DFT results

formula & symmetry & theory & result & experiment \\
\hline
tetragonal CuSiP2 & I-42d & PBEsol, harmonic & zero-point vibrational energy calculated with PBEsol 49.8 meV atom⁻¹; vibrational entropy at 298 K (PBEsol) 99.6 J/(mol K) & - \\
triclinic Al2MgH8 & P1 & PBEsol, harmonic & zero-point vibrational energy calculated with PBEsol 154.9 meV atom⁻¹; vibrational entropy at 298 K (PBEsol) 107 J/(mol K); vibrational heat capacity at 298 K from PBEsol harmonic phonon calculations 114 J/(mol K) & Al2MgH8 (P-3m1): heat capacity = 136 J/(mol K) (298 K, Calvet microcalorimetry) \\